Simulation summary

r2SCAN+U run on GdNi(SO4)(OH)3 in Pnma finished: energy above the ground-state hull = 0.0 meV atom⁻¹, crystal density = 4.55 g cm⁻³
r2SCAN run on Zr₄CuSe₄S₄ in F4̄3m finished: E_f = -1.5 eV per atom
PBEsol run on Mo₇Nb in P4/mmm, Ta_Nb defect, substituted fraction x = 1/4 finished: substitution energy E_sub = -0.1 eV
r2SCAN run on ordered Sr₀.₅Ca₀.₅N₂ in C2 finished: mean atomic volume = 14 Å^3/atom
PET-OMAD-S (machine-learned potential) run on ordered Sc₀.₅In₀.₅N in R3̄m, (0001) in-plane biaxial strain of +0.75% finished: strain energy = 1.701 meV atom⁻¹, mean in-plane stress σ∥ (positive = tensile) = 3.018 GPa
r2SCAN+rVV10 shifted to the HSE06 gap run on In₃Y₂NdSe₆ in C2/m (remark: 4f levels left out) finished: calculated absorption threshold measured from the band-gap energy = 1.01 eV, threshold energy for direct absorption of 10 per micrometer = 2.83 eV, optical absorption coefficient for vertical transitions at a wavelength of 589 nm = 0.94 per μm, limiting efficiency of a 0.5-micrometre-thick solar cell based on the direct absorption spectrum = 8.8 %
r2SCAN run on CeCrS3 in Pnma, at 300 K finished: percentage ratio of third-order to harmonic forces under classical thermal sampling = 16, percent 4-phonon contribution to τ⁻¹ of heat-carrying phonons = 5, off-diagonal contribution to lattice thermal conductivity in percent = 4
r2SCAN+rVV10 run on C₁₁H₁₆N₄O₂S in P1̄ finished: energy above the ground-state hull = 229 meV atom⁻¹, cohesive energy = 4.57 eV per atom, crystal density = 1.45 g cm⁻³
r2SCAN+rVV10 run on C₁₄H₁₂MnN₆O₆ in P2₁/c finished: mean atomic volume = 9 Å^3/atom
r2SCAN+rVV10 with HSE06 band edges run on SrBa₂As₄ in Fdd2, Sn_As defect, 16b site (0.08, 0, 0.01), under growth conditions most favorable to the defect finished: formation energy in the +1 charge state with the Fermi level at the valence band maximum = 1.16 eV, formation energy in the 0 charge state with the Fermi level at the valence band maximum = 1.31 eV, formation energy in the -1 charge state with the Fermi level at the valence band maximum = 2.04 eV
Boltzmann equation in PET-MAD, on a structure that the potential relaxed and DFT didn't run on magnesia in Fm3̄m, temperature: 300 finished: MLIP-BTE ⟨κ_lat⟩ at 300 K = 53.96 W/mK, lattice thermal conductivity along the most conductive direction at 300 K from the Boltzmann transport equation with a machine-learned potential = 53.96 W/mK, lattice contribution to the thermal conductivity at 300 K, minimized over direction (Boltzmann equation, ML interatomic potential) = 53.96 W/mK, ratio of κL along the most conductive direction to that along the least conductive at 300 K (Boltzmann transport, ML interatomic potential) = 1.00, isotopically pure mean κL at 300 K (MLIP, BTE) = 62.68 W/mK, avg. phonon linewidth/frequency (300 K, BTE, ML potential) = 0.72 % [experiment: thermal conductivity = 60 W/(m K) (295 K)]
r2SCAN run on AuPtPdSc in I4̄m2 finished: scandium 3d occupation number per atom = 1.8, centre of gravity of the occupied Sc 3d states with respect to the Fermi energy = -2.80 eV, palladium 4d occupation number per atom = 9.3, centre of gravity of the occupied Pd 4d states with respect to the Fermi energy = -2.81 eV, platinum 5d occupation number per atom = 9.1, centre of gravity of the occupied Pt 5d states with respect to the Fermi energy = -2.92 eV
r2SCAN+rVV10 run on glassy Si₀.₇₂Ca₀.₁₇Mg₀.₁₁O₀.₅₄₅N₀.₇₈₄ (remark: a learned potential made the glass) finished: site-averaged Ca Born charge = 2.42 e, site-averaged Mg Born charge = 2.09 e, site-averaged N Born charge = -2.30 e, site-averaged O Born charge = -1.97 e, site-averaged Si Born charge = 3.09 e
r2SCAN run on Y2CuSi in Amm2 finished: total magnetic moment per atom = 0.1 μ_B/atom
r2SCAN+rVV10 run on bismuth telluride iodide in P6₃mc finished: energy spacing of the two uppermost valence bands = 0.16 eV
r2SCAN run on MgSc₂La in P4mm finished: interband part of Im ε(ω) at a photon energy of 0.5 eV = 81, interband part of Im ε(ω) at a photon energy of 0.75 eV = 53, interband part of Im ε(ω) at a photon energy of 1 eV = 44, interband part of Im ε(ω) at a photon energy of 1.25 eV = 30, interband part of Im ε(ω) at a photon energy of 1.5 eV = 25, interband part of Im ε(ω) at a photon energy of 2 eV = 17
r2SCAN run on Mg4SnSiO8 in F-43m finished: mean atomic volume = 10 Å^3/atom
r2SCAN+rVV10 run on glassy Hf₀.₇₈Si₀.₂₂O₀.₈N₀.₈ (remark: a learned potential made the glass) finished: dielectric constant (electronic part) = 5.31, ε_static = 21.2
MN15 run on Bi₂CaO₆ in P3̄1m, (101̄0)-plane biaxial strain: +1%, cell clamped out of plane finished: calculated lowest direct band-gap energy E_dir = 4.614 eV
r2SCAN+rVV10 run on Bi₂ZnSr in I4/mmm finished: E_f = -0.5 eV per atom
r2SCAN+rVV10 run on MgBa₂Sb₂ in Cmc2₁ finished: barium 5p occupation number per atom = 6.0, occupied Ba 5p band center relative to the valence band maximum = -13.39 eV, antimony 5s occupation number per atom = 1.8, occupied Sb 5s band center relative to the valence band maximum = -8.15 eV, antimony 5p occupation number per atom = 4.9, occupied Sb 5p band center relative to the valence band maximum = -1.26 eV
r2SCAN+U run on FeKHBP₂O₉ in P1̄ finished: total magnetic moment per atom = 0.0 μ_B/atom
r2SCAN run on Ga₂MnSc₆ in P6̄2m finished: D(EF) = 0.64 per eV per atom
PBEsol run on ZnRu₅Hf₄ in P4/mmm, at a pressure of 10 GPa finished: calculated energy band gap = 0.0 eV
LDA run on Zn₄Mg₃Se₇ in R3m, V_Zn (q = 0) defect (site 3 of 4), calculated in a cell of 42 atoms finished: calculated largest energy gap near the Fermi level = 1.135 eV, calculated energy gap between occupied and unoccupied states = 0.000 eV
r2SCAN+rVV10 shifted to the HSE06 gap run on Sn₂URb₃S₆ in C2/m finished: calculated absorption threshold measured from the band-gap energy = 0.26 eV, threshold energy for direct absorption of 10 per micrometer = 2.37 eV, optical absorption coefficient for vertical transitions at a wavelength of 589 nm = 4.9 per μm, limiting efficiency of a 0.5-micrometre-thick solar cell based on the direct absorption spectrum = 20.5 %
r2SCAN run on Zn₂Ba₂SbAsF₂ in P4mm, 300 K (remark: These force constants put the top of the spectrum at 286 cm⁻¹, where frozen waves give 309, so the fit is doubtful) finished: percentage ratio of third-order to harmonic forces under classical thermal sampling = 24, percent 4-phonon contribution to τ⁻¹ of heat-carrying phonons = 10, off-diagonal contribution to lattice thermal conductivity in percent = 5
r2SCAN and r2SCAN+rVV10 run on BiYSe₃ in R3m finished: optical permittivity ε_opt = 9.58, ionic contribution to the dielectric constant = 17.9, optical index n = 3.09, birefringence = 0.565, sub-bandgap reflectance = 0.262, αel = 25.2 Å³ per formula unit
HSE06 run on hexagonal gallium(III) nitride, Mg_Ga–Zn_Ga complex finished: acceptor ionization energy (0/-) = 0.21 eV, (0/-) level's depth below the conduction band minimum = 2.99 eV, (-/2-) level relative to the valence band maximum = 1.02 eV, (-/2-) level's depth below the conduction band minimum = 2.18 eV
r2SCAN run on HfPbF₆ in Cmme finished: hole effective mass along the b axis = 0.69 m0, c-axis hole mass mh,c = 0.78 m0, hole eff. mass (a direction) = 7.4 m0
r2SCAN run on Rh₅SrSb₃ in Cmcm finished: interband part of Im ε(ω) at a photon energy of 0.5 eV = 68, interband part of Im ε(ω) at a photon energy of 0.75 eV = 41, interband part of Im ε(ω) at a photon energy of 1 eV = 33, interband part of Im ε(ω) at a photon energy of 1.25 eV = 28, interband part of Im ε(ω) at a photon energy of 1.5 eV = 27, interband part of Im ε(ω) at a photon energy of 2 eV = 19
r2SCAN+rVV10 run on Ac₃CeCs₃Te₈ in R3̄m finished: mean atomic volume = 47 Å^3/atom